{"formula": "YbPd2Pt", "sg": "#123", "xc": "GGA-PBEsol", "remark": "doubtful: two programs disagree under PBEsol", "volume per atom [Å³ per atom]": 15.8}
{"formula": "La2CuMnO6", "sg": "#12", "xc": "r2SCAN+U", "volume per atom [Å³ per atom]": 11.8}
{"formula": "perovskite CdSnO3", "xc": "r²SCAN", "volume per atom [Å³ per atom]": 12.1}
{"formula": "CdScAsS", "sg": "#160", "xc": "r2SCAN-L", "volume per atom [Å³ per atom]": 27.0}
{"formula": "Au4Ge4BiSb3", "sg": "#156", "xc": "PET-OMat-S (machine-learned potential)", "remark": "doubtful: it relaxed to a cell whose proportions differ from the given one's by over 8%", "volume per atom [Å³ per atom]": 23.3}
{"formula": "CuTaF6", "sg": "#87", "xc": "r²SCAN", "volume per atom [Å³ per atom]": 16.1}
{"formula": "LiSrP", "sg": "#63", "xc": "GGA-PBEsol", "volume per atom [Å³ per atom]": 21.6}
{"formula": "hcp Co", "sg": "P63/mmc", "xc": "r²SCAN", "volume per atom [Å³ per atom]": 10.6, "measured": "volume 11.07 Å³/atom (diffraction)"}
{"formula": "TiRh2Ge", "sg": "#139", "xc": "SevenNet-0 (machine-learned potential)", "volume per atom [Å³ per atom]": 14.5}
{"formula": "ScInNb2O8", "sg": "#3", "xc": "GGA-PBEsol", "volume per atom [Å³ per atom]": 11.8}
{"formula": "Sc2NiAl", "sg": "#123", "xc": "GGA-PBEsol", "volume per atom [Å³ per atom]": 17.1}
{"formula": "ordered Ta0.375Nb0.625", "sg": "#123", "xc": "r²SCAN", "volume per atom [Å³ per atom]": 18.0}
{"formula": "ordered AgTe0.5S1.5", "sg": "#9", "xc": "r²SCAN", "volume per atom [Å³ per atom]": 23.7, "measured": "volume 22.90 Å³/atom (diffraction)"}
{"formula": "SrTiO3", "sg": "#74", "xc": "r²SCAN", "volume per atom [Å³ per atom]": 11.9, "measured": "SrTiO3 (Pm-3m): volume 11.85 Å³/atom (diffraction)"}
{"formula": "Nb5Mo3", "sg": "#123", "case": "under 6 GPa pressure", "xc": "r2SCAN+SOC", "volume per atom [Å³ per atom]": 16.5}
{"formula": "KCdCO3F", "sg": "#187", "xc": "PBEsol+D3(BJ)", "volume per atom [Å³ per atom]": 13.6, "measured": "volume 14.44 Å³/atom (293 K, diffraction)"}
{"formula": "C10H12BrNO4", "sg": "P-1", "xc": "r2SCAN+rVV10", "volume per atom [Å³ per atom]": 9.7}
{"formula": "spinel MnFe2O4", "sg": "Fd-3m", "xc": "r2SCAN+U", "volume per atom [Å³ per atom]": 11.1, "measured": "volume 10.96 Å³/atom (diffraction)"}
{"formula": "U5Ge4", "sg": "#193", "xc": "r²SCAN", "volume per atom [Å³ per atom]": 23.1}
{"formula": "SrScPd2Al", "sg": "#119", "xc": "HSE", "volume per atom [Å³ per atom]": 21.9}
{"formula": "IrTi4Al5", "sg": "P4/mmm", "xc": "GGA-PBEsol", "volume per atom [Å³ per atom]": 15.4}
{"formula": "Mg5Rh4Ga2", "sg": "#2", "xc": "r²SCAN", "volume per atom [Å³ per atom]": 16.1}
{"formula": "C5H10N2O7P2", "sg": "#2", "case": "under 6 GPa pressure", "xc": "r2SCAN+D4", "volume per atom [Å³ per atom]": 7.6, "measured": "C5H10N2O7P2 (P-1) at ambient pressure: volume 9.14 Å³/atom (298 K, diffraction)"}
{"formula": "Fr2AgAs", "sg": "#63", "xc": "r2SCAN+rVV10", "volume per atom [Å³ per atom]": 37.5}